First-principles data

Formula, Symmetry, System, Method, Remark, Result, observed
hexagonal CoMoP, P-62m, -, r2SCAN, -, Co magnetic moment 0.23 μ_B, -
monoclinic V2Co2MgO8, C2/m, -, r2SCAN+U, -, elastic stiffness constant C46 5.2 GPa, -
rhombohedral Ba4As2Cl, R-3m, -, r2SCAN+rVV10, -, ΔHf -1.62 eV/atom, -
tetragonal Au3Sc2La, P4/mmm, -, r2SCAN, -, bulk modulus 97.1 GPa, -
BaCaSr4In2O2, I4/mmm, -, MACE-MPA-0 (machine-learned potential), doubtful: the cell and its end members may not have kept one structure, "energy of mixing ΔE_mix (reference states: BaSr2InO and CaSr2InO, both in space group P4/mmm) 10.17 meV per atom", -
monoclinic InBi3Se6, P2_1/m, -, r2SCAN shifted to the HSE06 gap with spin–orbit coupling, -, computed absorption onset energy minus bandgap 0.30 eV; direct absorption onset at α = 10 μm⁻¹ 1.69 eV; absorption coefficient at 589 nm from direct transitions 26 per μm; theoretical maximum power conversion efficiency of a 0.5 μm thick solar cell from direct absorption 22.5 %, -
monoclinic Rh2CaBaO8, C2, -, r2SCAN, -, Rh-site bond length averaged over the 6 nearest neighbours 1.943 Å, -
tetragonal Pd5TmAs, P4/mmm, -, r2SCAN, -, shear modulus G 55 GPa; elastic modulus 148 GPa, -
wurtzite GaN, -, complex formed by Sn on the Ga site and Mg on the Ga site, r2SCAN, -, binding energy of the complex for (Mg_{Ga}-Sn_{Ga})× from Mg_{Ga}′ + Sn_{Ga}• (positive = bound) 0.48 eV, -
trigonal Ru2CeMgP2, P-3m1, -, N12, -, mean atomic volume 15.9 Å^3/atom, -
Ba2ZnSe2F2, P-4m2, -, r2SCAN, -, ΔHf -2.70 eV/atom, -
MgSe/Al0.1875Ga0.8125As0.3125Sb0.6875 on InP(110), -, -, HSE06 with spin–orbit coupling, this method failed a lab check: barrier for electrons, Ec(Al0.1875Ga0.8125As0.3125Sb0.6875) - Ec(MgSe) -0.081 eV, -
trigonal Ga2Co3Ti, P-3m1, -, r2SCAN, -, B0 176 GPa, -
CdSe0.257S0.743, F-43m, random solid solution, r2SCAN+rVV10, -, average Cd–Se bond length 2.63 Å; average Cd–S bond length 2.54 Å, -
orthorhombic GaAg5Sc6, Cmmm, -, r2SCAN, -, B0 89 GPa, -
MgNiO2, P4/mmm, -, r2SCAN, -, D_calc 5.200 g cm⁻³; average nearest-neighbor distance 2.091 Å; unit-cell edge length a 2.963 Å; unit-cell parameter c 4.182 Å; Ni-site bond length averaged over the 4 nearest neighbours 2.093 Å, -
tetragonal TiAg4Se4, I-42m, -, PBE0+SOC, -, computed energy band gap 2.66 eV, -
hexagonal InY2RbS4, P-6m2, "(11-20)-plane biaxial strain: +2%, cell clamped out of plane", HSE06+BSE, -, binding energy of the first direct exciton 0.398 eV; lowest bright exciton energy 2.640 eV; n_BSE(589 nm) 2.798, -
Co2B, I4/mcm, -, PBEsol+DMFT at 600 K with a fixed double counting, -, magnetic-ion share of the DMFT DOS at the gap edge where that share is smaller (0 if gapless or if a wide band sets the gap) 0.00 %, -
trigonal SrCdS2O8, P-3, -, r2SCAN, -, energy above the ground-state hull 35 meV per atom; cohesive energy Ec 4.57 eV/atom; D_calc 3.96 g cm⁻³, -
inverse spinel SnZn2O4, P4_122, electron transport, HSE06 with spin–orbit coupling, -, maximum PF/τ at 300 K 2.1 ×10¹⁰ W/(m K² s); maximum PF/τ at 600 K 5.8 ×10¹⁰ W/(m K² s); maximum PF/τ at 900 K 11 ×10¹⁰ W/(m K² s), -
orthorhombic InZr3Hf2, Pmc2_1, -, r2SCAN, -, reflectance at 450 nm 55 %; reflectance at 550 nm 58 %; reflectance at 633 nm 58 %; reflectance at 650 nm 59 %, -
MnP-type NiSi, Pnma, +2% biaxial strain in the (100) plane, PET-OMAD-S (machine-learned potential), without LO-TO splitting, ω_max(Γ) 395 1/cm, "NiSi (Pnma): highest zone-centre phonon 398 cm⁻¹ (film, Raman scattering at room temperature)"
tetragonal Mg3EuSiN4, I4_1/a, -, r2SCAN, -, electron band mass 0.68 m_0, -